{"compound": "Sc2GeO4", "space_group": "R-3m, no. 166", "system": "at 6 GPa", "method": "PET-MAD-S 1.6 (machine-learned potential)", "average volume per atom [Å³ per atom]": 12.0}
{"compound": "delta-TaON", "method": "r²SCAN", "average volume per atom [Å³ per atom]": 13.1, "experiment": "TaON (P21/c): volume 10.76 Å³/atom (diffraction)"}
{"compound": "Ba3SrSi8", "space_group": "R32, no. 155", "method": "GGA-PBEsol", "average volume per atom [Å³ per atom]": 24.2}
{"compound": "AgAlTe2", "space_group": "I-42d", "method": "r²SCAN", "average volume per atom [Å³ per atom]": 30.7, "experiment": "volume 29.31 Å³/atom (diffraction)"}
{"compound": "Mo2Re2S5TeSe2", "space_group": "Pm, no. 6", "system": "+1% uniaxial strain along [100]", "method": "rVV10", "average volume per atom [Å³ per atom]": 20.2}
{"compound": "Mg14MnSb", "space_group": "P-6m2, no. 187", "method": "r²SCAN", "average volume per atom [Å³ per atom]": 22.0}
{"compound": "Nb6Zn6N", "space_group": "Fd-3m, no. 227", "method": "r²SCAN", "average volume per atom [Å³ per atom]": 14.6}
{"compound": "BiCrTe2", "space_group": "R-3m, no. 166", "method": "r²SCAN+rVV10", "average volume per atom [Å³ per atom]": 29.4}
{"compound": "Nb5Sn", "space_group": "Cmmm", "method": "HSE", "average volume per atom [Å³ per atom]": 18.3}
{"compound": "CuBrCl", "space_group": "P2/m, no. 10", "method": "rVV10", "average volume per atom [Å³ per atom]": 23.7}
{"compound": "C17H19ClN2O3", "space_group": "C2, no. 5", "method": "r²SCAN+rVV10", "average volume per atom [Å³ per atom]": 8.8, "experiment": "volume 9.49 Å³/atom (298 K, diffraction)"}
{"compound": "Ca2MgPAs", "space_group": "Cmc21, no. 36", "method": "r²SCAN", "average volume per atom [Å³ per atom]": 24.5}
{"compound": "Al4S4TeSe", "space_group": "Cm, no. 8", "method": "rVV10", "average volume per atom [Å³ per atom]": 23.4}
{"compound": "Cu4Al4TeS7", "space_group": "Pm, no. 6", "method": "SCAN", "average volume per atom [Å³ per atom]": 19.2}
{"compound": "HgCd2F6", "space_group": "P42/mnm, no. 136", "method": "r²SCAN", "average volume per atom [Å³ per atom]": 15.7}
{"compound": "Ca2NiPd4Ge3", "space_group": "P-4m2", "method": "r²SCAN", "average volume per atom [Å³ per atom]": 18.1}
{"compound": "Rb2TlI3", "space_group": "Immm, no. 71", "method": "PET-MAD-S 1.6 (machine-learned potential)", "average volume per atom [Å³ per atom]": 48.2}
{"compound": "Cu4Sb4Se3STe4", "space_group": "Pm, no. 6", "system": "-1% biaxial strain in the (001) plane", "method": "rev-vdW-DF2", "average volume per atom [Å³ per atom]": 25.3}
{"compound": "Hf4Ru3Co", "space_group": "Pmmm, no. 47", "method": "GGA-PBEsol", "average volume per atom [Å³ per atom]": 16.1}
{"compound": "Zr2AgGa", "space_group": "P4/mmm, no. 123", "method": "HSE", "average volume per atom [Å³ per atom]": 19.2}
{"compound": "paralaurionite (Pb(OH)Cl)", "method": "r²SCAN+rVV10", "average volume per atom [Å³ per atom]": 17.3, "experiment": "volume 17.49 Å³/atom (diffraction)"}
{"compound": "In3P2As", "space_group": "Imm2, no. 44", "method": "GGA-PBEsol", "average volume per atom [Å³ per atom]": 26.3}
{"compound": "Hg2ZnCd3Se6", "space_group": "P1, no. 1", "method": "HSE", "average volume per atom [Å³ per atom]": 28.1}
{"compound": "CuGa2O4", "space_group": "P4122", "method": "r²SCAN", "average volume per atom [Å³ per atom]": 10.2}